Formula	Symmetry	Case	Functional	Remark	Result	expt.
rock-salt HfN	-	-	DFT (PBEsol)	-	resistivity ρ at 300 K 11.0 micro-ohm cm	resistivity = 33 μΩ cm (295 K, handbook value)
ZrCoSi2	R-3m	-	DFT-LDA	-	frequency of the lowest Γ-point optical mode (negative values denote imaginary frequencies) 193.4 1/cm	-
CaLaPb6	Fm-3m	-	PET-OMAD-S (machine-learned potential)	-	volume 29.3 A^3/atom	-
Th3Ge2	P4/mbm	-	r2SCAN meta-GGA	-	Δa/a_0 in percent at a ΔV/V_0 of 1% 0.33; percent expansion of the c axis for 1% volume expansion 0.34	-
Zr0.6Y0.4O1.8/4H-SiC interface	-	-	r²SCAN with hybrid band edges	a learned potential made the glass	valence-edge offset (barrier for holes from the semiconductor into the insulator) 2.185 eV	-
Cs8PtAu6	Fm-3m	-	r2SCAN meta-GGA	-	ΔE_f -0.26 eV per atom	-
VGe	P2_13	-	HSE12	-	calculated band gap E_g 0.00 eV	-
Li2Hg2IrO6	C2/m	193Ir Mössbauer spectrum	r2SCAN meta-GGA	-	isomer shift (IS) at the Ir site relative to Ir metal 0.70 mm/s	-
C10H18Br2N4S2Sn	P-1	+1.2% uniaxial strain along [010]	rVV10	-	σ (uniaxial, tension positive) 0.335 GPa	-
Ba6Bi2PSe	P2_1/c	-	r²SCAN+rVV10	-	Ba 5d PDOS at E_F (states/eV/Ba atom) 0.42; Bi 6s PDOS at E_F (states/eV/Bi atom) 0.014; Bi 6p PDOS at E_F (states/eV/Bi atom) 0.10; P 3p PDOS at E_F (states/eV/P atom) 0.052; Se 4p PDOS at E_F (states/eV/Se atom) 0.032	-
Ti6FeGa2	P-62m	-	r2SCAN meta-GGA	-	unscreened free-carrier plasma energy ħω_p 3.12 eV; minimum Drude plasma frequency over polarization directions 2.06 eV; lowest plasmon frequency 17.08 eV; total solar absorptance of an opaque surface 45 %; fraction of daylight transmitted by a 10-nm-thick film 22 %; width of the hyperbolic region 0.00 eV	-
Ruddlesden–Popper NaSmTiO4	P4/nmm	-	r²SCAN shifted to the HSE06 gap	-	long-wavelength index of refraction 1.99; high-frequency relative permittivity 3.96; index of refraction n for 589 nm light 2.03; double refraction at long wavelengths 0.066; double refraction for 589 nm light 0.065; Abbe's number 33	-
CaB5O7F3	Cmc2_1	-	r2SCAN meta-GGA	signs depend on the cell's orientation	piezo constant e15 0.10 C m⁻²; piezo constant e24 -0.02 C m⁻²; piezo constant e31 -0.07 C m⁻²; piezo constant e32 0.19 C m⁻²; piezo constant e33 0.40 C m⁻²	-
La2Co3Si5	Ibam	-	r2SCAN meta-GGA	-	largest on-site spin moment (sphere-integrated) 0.95 μ_B	-
CsZnCrCl6	P312	-	r²SCAN+U+rVV10	-	absolute value of eQV_zz/h at the zinc nucleus 1.24 MHz; max. NQR freq. (Zn) 0.372 MHz; V_zz(Cr) 0.189 ×10²¹ V/m²; chromium electric field gradient (EFG) asymmetry parameter 0.03; absolute value of eQV_zz/h at the chromium nucleus 0.685 MHz; max. NQR freq. (Cr) 0.343 MHz	-
Al4CO4	Cmc21	+1.5% uniaxial strain along [001]	TPSS	-	calculated band gap E_g 3.99 eV	-
Mg5MnSe6	C2/m	-	r2SCAN meta-GGA	-	elastic stiffness constant C11 128 GPa; elastic stiffness constant C12 37.2 GPa; elastic stiffness constant C13 36.2 GPa; elastic stiffness constant C22 128 GPa; elastic stiffness constant C23 36.2 GPa; elastic stiffness constant C33 129 GPa	-
NiAu3	I4/mmm	-	r2SCAN meta-GGA	-	Fermi-level DOS including spin-orbit effects 0.59 per eV per atom	-
RhPTe	P2_13	temperature: 600, doping: 21	r²SCAN's bands with HSE06's correction to the gap (with spin-orbit coupling)	-	calculated bandgap including spin-orbit coupling (negative if the bands overlap) 1.17 eV	-
Sc5Fe2In4	Pbam	-	r2SCAN meta-GGA	-	net magnetization 0.00 Bohr magnetons per atom	-
Ca2VF8	C2/m	-	r²SCAN+U	-	electron mass 2° off the c-axis 12 mₑ; electron effective mass at 2° from the normal to the bc plane 27 mₑ; conduction-band effective mass along b 40 mₑ	-
Sr2OClF	C2/m	-	HSE06 hybrid DFT	-	calculated band gap E_g 4.53 eV	-
CsPt(SO4)2	P-1	-	HSE06 hybrid DFT	-	maximum magnitude of the atomic-sphere moment μ(Pt) 0.45 μ_B	-
BaTiO3(010) [Amm2]/KTbS2(10-14) [R-3m]	-	-	r²SCAN+rVV10 with HSE06 band edges	4f levels left out	barrier height for holes going from the film to the substrate -2.07 eV; barrier height for electrons going from the substrate to the film -1.69 eV	-